hexagonal SrPtAs [No. 194]; r2SCAN meta-GGA (remark: metallic, and in good metals electrons carry most of the heat); electronic thermal conductivity LσT at 300 K (Wiedemann–Franz): 15 W/m-K; bulk-to-shear modulus ratio: 2.37; longitudinal wave velocity: 3.90 km/s; transverse elastic wave velocity v_t: 2.03 km/s; mean sound speed: 2.27 km/s; θ_D: 235 K; lower limit of lattice thermal conductivity: 0.54 W/m-K [measured: Debye temperature = 241 K (calorimetric, low-temperature heat capacity)]
orthorhombic CsCuNpTe3 [No. 63]; r²SCAN+rVV10; electron effective mass: 4.10 m_0
CuInSeS [Cc], Co on Cu's site; r²SCAN with HSE06 band edges (remark: further charges may be stable); number of singly occupied orbitals in the +1 charge state: 3; number of singly occupied orbitals in the 0 charge state: 2
cubic Sr2AgSb [No. 225]; r2SCAN meta-GGA; mean atomic volume: 31.3 Å^3/atom
tetragonal TaPd6Sb [No. 123]; r2SCAN meta-GGA; formation energy from the elements: -0.41 eV per atom
B2 ScPd; r2SCAN meta-GGA; 1D u_rms(Sc) at 0 K: 0.048 Å; 1D u_rms(Pd) at 0 K: 0.047 Å
hexagonal Pr3UO6Cl3 [No. 176]; r2SCAN meta-GGA; electric field gradient (EFG) V_zz at chlorine nuclei: -2.55 ×10²¹ V/m²; Cl quadrupolar asymmetry parameter η_Q: 0.79; magnitude of e²qQ/h at the Cl site: 5.03 MHz; highest zero-field quadrupole resonance frequency of the Cl nuclei: 2.76 MHz
FeNi5Zn2 [I4/mmm]; r2SCAN meta-GGA; formation energy from the elements: -0.16 eV per atom
YCu2O4 [I41/a]; r2SCAN meta-GGA; average on-site IFC (Y): 200 N/m; average on-site IFC (Cu): 318 N/m; average on-site IFC (O): 202 N/m
hexagonal CdZn15 [No. 187]; r²SCAN+rVV10; magnetic moment per atom: 0.00 μ_B/atom
MnGa2O4 [I-4]; r²SCAN+U; energy above the convex hull: 113 meV atom⁻¹; volumetric mass density: 4.52 g/cm³
monoclinic BaMnFeF7 [No. 14], (011) face, F termination above F, half a layer of F and BaFeF, from the bulk band edges; r²SCAN+U; surface ionization energy: 6.26 eV
ferroelectric lithium tantalate; DFT (PBEsol) (remark: doubtful: two programs disagree under PBEsol); low-frequency dielectric constant: 40.7 [measured: static permittivity = 42 (single crystal, for X112°-Y SAW cut)]
Zn4GaSn [F-43m]; r2SCAN meta-GGA; real part of the dielectric function at 633 nm: -49; imaginary part of the dielectric function at 633 nm: 18
orthorhombic CaRuGa2 [No. 62]; r2SCAN meta-GGA; Ca 3d partial density of states at the Fermi level per eV per Ca atom: 0.30; Ru 4d partial density of states at the Fermi level per eV per Ru atom: 0.72; Ga 4s partial density of states at the Fermi level per eV per Ga atom: 0.031; Ga 4p partial density of states at the Fermi level per eV per Ga atom: 0.36
tetragonal BiCu2GaSe4 [No. 121]; r²SCAN+rVV10; number of electrons in occupied 6s states per Bi atom: 2.0; centre of gravity of the occupied Bi 6s states with respect to the top of the valence band: -11.02 eV; number of electrons in occupied 6p states per Bi atom: 2.3; number of electrons in occupied 3d states per Cu atom: 9.8; centre of gravity of the occupied Cu 3d states with respect to the top of the valence band: -1.89 eV; number of electrons in occupied 4s states per Ga atom: 1.1
cubic Pt3Al [No. 221], under biaxial strain of +1.6% in the (110) plane, other dimensions fixed; CHGNet 0.3.0 (machine-learned potential); elastic strain energy: 9.836 meV atom⁻¹; average of the two in-plane principal stresses (tension taken as positive): 6.532 GPa
LaCuMg2Se4 [Cmcm]; r2SCAN meta-GGA; average net Bader charge per La atom: 1.83 e; average net Bader charge per Cu atom: 0.34 e; average net Bader charge per Mg atom: 1.69 e; average net Bader charge per Se atom: -1.39 e
orthorhombic calcium selenogallate (CaGa2Se4) [No. 70], V_Ga, 32h position, fractional coordinates 0.08, 0.3, 0.25; HSE06 hybrid DFT; trap level E_t − E_v (2−/−): 1.67 eV; trap depth E_c − E_t (2−/−): 1.37 eV; trap level E_t − E_v (3−/2−): 1.68 eV; trap depth E_c − E_t (3−/2−): 1.35 eV
orthorhombic Hf3B4 [No. 71]; PBEsol + spin-orbit coupling; Eliashberg coupling constant λ: 0.26; relative contribution of the three lowest phonon branches to λ: 31 %; superconducting T_c: 0.00 K; anisotropic superconducting transition temperature: 0.00 K; phonon-enhanced Sommerfeld coefficient: 7.1 mJ/(K² mol of formula units); N(E_F) for both spins: 0.34 per eV per atom
tetragonal BaAg8Zn4 [No. 139]; r2SCAN meta-GGA; mean atomic volume: 18.4 Å^3/atom
trigonal KBa2Nb2MoO9 [No. 164]; r²SCANh; calculated band gap E_g: 1.09 eV
tetragonal Ba2CaPd4Sn3 [No. 115]; r2SCAN meta-GGA; number of electrons in occupied 5p states per Ba atom: 6.0; centroid of the occupied Ba 5p PDOS (E_F = 0): -13.66 eV; number of electrons in occupied 4d states per Pd atom: 9.5; centroid of the occupied Pd 4d PDOS (E_F = 0): -3.01 eV; number of electrons in occupied 5s states per Sn atom: 1.6; centroid of the occupied Sn 5s PDOS (E_F = 0): -7.36 eV
hexagonal SrPdSb [No. 187], uniaxial strain ∥ [1-100]: +3%, transverse dimensions constant; r2SCAN meta-GGA; DOS within ~0.2 eV of E_F: 0.517 states/eV per atom; Fermi velocity averaged over the Fermi surface: 5.959 10⁵ m/s; σ_uniaxial (tensile > 0): 3.555 GPa